In experiments on CuNbO3 (C2/m), the volume is 13.54 Å³/atom (diffraction). With first-order quasi-harmonic phonons in HSE06 (with r²SCAN's k-mesh correction), we obtain for copper niobium oxide (CuNbO3) (R3c, no. 161) a quasi-harmonic atomic volume at 300 K (HSE06) of 11.17 Å³ per atom and a fraction of the positive expansion contribution compensated by NTE modes (mode Grüneisen parameter γ_i < 0) at 300 K, calculated with HSE06 of 45 %.